First-principles data

Within r²SCAN, intermetallic Ba2Mg6ZnGa (R-3m) is found to have a minimum Mg–Zn interatomic distance of 2.63 Å, a minimum Mg–Ga interatomic distance of 2.79 Å and a minimum Ba–Mg interatomic distance of 3.73 Å. intermetallic LiEu2 (I4/mmm) was studied in r²SCAN, where its Im ε_inter at ħω = 0.5 eV equals 30, its Im ε_inter at ħω = 0.75 eV equals 29, its Im ε_inter at ħω = 1 eV equals 24, its Im ε_inter at ħω = 1.25 eV equals 18, its Im ε_inter at ħω = 1.5 eV equals 20 and its Im ε_inter at ħω = 2 eV equals 14. Within r2SCAN+rVV10 with HSE06 band edges, I_N in ThNI (P4/nmm) is found to have a 0–0 transition energy for hole capture starting from charge state +1 of 2.96 eV, a relaxation energy E_rel (hole capture, initial charge +1) of 0.41 eV, a mean phonon energy of the q → q + 1 hole-capture transition with q = +1 of 37 meV, a classical barrier height E_b for nonradiative h⁺ capture at q = +1 of 4.01 eV, a photoluminescence peak energy for radiative recombination of a valence-band hole with the defect in charge state +1 of 2.55 eV and a PL band width W(300 K) for hole capture by the +1 state of 0.37 eV. NiZnCdMg4O7 (R3m) was studied in r2SCAN+U, where its net spin moment equals 0.00 μB per atom. Within r2SCAN with HSE06 band edges, Sn vacancy in Mg2SnSiP4 (I-4) (in the growth that favours it most) (remark: further charges may be stable) is found to have a formation energy (charge -2, Fermi level at VBM) of 7.17 eV, a formation energy (charge -3, Fermi level at VBM) of 9.23 eV and a formation energy (charge -4, Fermi level at VBM) of 11.57 eV. intermetallic SrAu6Zn (P4/mmm) was studied in r²SCAN, where its volume-specific absorption cross-section σ_abs/V of a small sphere in H₂O (400–700 nm) equals 31 μm²/μm³ and its volume-specific absorption cross-section σ_abs/V of a small sphere in H₂O (700–1350 nm) equals 3.5 μm²/μm³. Within r2SCAN+rVV10, Pu(SO4)(TeO3) (P21/c) is found to have an average volume per atom of 13.0 Å^3/atom. Experimentally, Pu(SO4)(TeO3) (P21/c) has a volume of 13.15 Å³/atom (100 K, diffraction). Within r²SCAN, LaSiBO5 stillwellite (P3121) is found to have a wavenumber ν̃ of the most intense IR line of 883 1/cm, an infrared intensity I_IR of the strongest IR-active phonon of 1966 km/mol, a total integrated IR intensity of 7137 km/mol and a highest polar LO phonon frequency of 1132 1/cm. the lithium vanadium chloride Li6VCl8 (Fm-3m) was studied in r2SCAN+U and HSE06, where its ε_∞ equals 2.89, its vibrational part of the static dielectric constant equals 7.41, its n equals 1.70, its optical anisotropy Δn equals 0.000, its reflectance R (hν < E_g) equals 0.067 and its α_el equals 24.9 Å³ per formula unit. the magnesium niobium vanadium oxide Mg2NbVO6 (R3) was studied in r2SCAN+U, where its net spin moment equals 0.00 μB per atom. PtSnS3Te (P3m1) (+1.6% uniaxial strain parallel to [11-20]) was studied in r2SCAN+rVV10, where its D(E) averaged from about 0.2 eV below to about 0.2 eV above E_F equals 0.217 states/eV per atom, its total energy per atom referenced to zero strain equals 1.727 meV atom⁻¹ and its uniaxial stress (tension positive) equals 1.657 GPa. Within r2SCAN+rVV10, the gold tin fluoride AuSnF6 (P-1) (remark: without LO-TO splitting) is found to have a highest-frequency Γ mode without LO–TO splitting of 616 1/cm. Hf2N (Pnnm) was studied in r²SCAN, where its N(E_F) equals 0.38 per eV per atom. Neutral V_Ni (next to 8 Ni and 4 Ti) in intermetallic TiNi5Cu2 (I4/mmm) (32-site supercell) was studied in r²SCAN, where its average outward displacement of the defect's nearest neighbors equals -0.028 Å and its largest displacement of a host atom equals 0.088 Å. the barium plutonium titanium oxide Ba2PuTiO6 (Fm-3m) was studied in r2SCAN+U, where its net spin moment equals 0.40 μB per atom. the strontium calcium neptunium nitride Sr2CaNpN4 (Fmm2) was studied in HSE, where its calculated E_g^dir equals 2.44 eV. the calcium tin telluride Ca3SnTe4 (R-3m) was studied in r2SCAN+rVV10, where its mass density equals 4.84 g/cm³, its energy relative to competing phases equals 26 meV atom⁻¹ and its cohesive energy of the solid equals 4.01 eV/atom. Within r²SCAN, UNH (R-3m) is found to have an absolute value of eQV_zz/h at the hydrogen nucleus of 0.0076 MHz and a highest nuclear quadrupole resonance frequency of hydrogen of 0.0057 MHz. the neptunium osmium silicide NpOs2Si2 (I4/mmm) was studied in r²SCAN, where its site-resolved magnetic moment (Np) equals 3.59 μB and its site-resolved magnetic moment (Os) equals -0.09 μB. the rubidium thallium indium oxide Rb2TlInO4 (P2/m) (-2% (010) biaxial strain) was studied in r2SCAN+D3(BJ)-ATM, where its low-frequency dielectric constant equals 11.3. Within r²SCAN, SnP2O7 (P21/c) (at a temperature of 600 K) is found to have an upper cut-off frequency enclosing 50% of the integrated spectral thermal conductivity κ(ω) for 100 nm grains of 86 1/cm and an upper cut-off frequency enclosing 90% of the integrated spectral thermal conductivity κ(ω) for 100 nm grains of 487 1/cm. Within HSE, Ga_Al-C_Al in corundum (Al2O3) (remark: C_Al–Ga_Al(-1) has rearranged away from the named sites; C_Al–Ga_Al(-4) has rearranged away from the named sites; the host may rearrange around C_Al–Ga_Al(-4); C_Al–Ga_Al(-4) may not be converged) is found to have a (4−/−) transition level above the valence band of 6.02 eV and a (4−/−) transition level below the conduction band of 2.08 eV. Within r2SCAN+rVV10, monolayer α-In2Se3 (tetrahedral In down) on NiSi2(111) is found to have a work of adhesion W_adh for rigid separation of 0.287 J/m², an interlayer distance of 3.205 Å, a WF of the contact of 4.737 eV and a ΔE_vac on adding the sheet of 1.150 eV. intermetallic AgNi2Ga (P4/mmm) was studied in HSEsol, where its frequency of the lowest Γ-point optical mode (negative values denote imaginary frequencies) equals 110.9 1/cm.